{"formula": "BiOBr (bismuth(III) oxybromide)", "case": "isolated sheet, fixed BiOCl cell", "xc": "HSE06@PBE", "calculated band gap [eV]": 3.45}
{"formula": "InK3F4", "sg": "No. 31", "xc": "HSE06", "calculated band gap [eV]": 4.17}
{"formula": "NbK3TeS3", "sg": "No. 62", "xc": "HSE06", "calculated band gap [eV]": 2.90}
{"formula": "NaCl-type ytterbium(II) sulfide", "measured": "band gap = 1.1 eV", "xc": "r2SCAN", "calculated band gap [eV]": 0.00}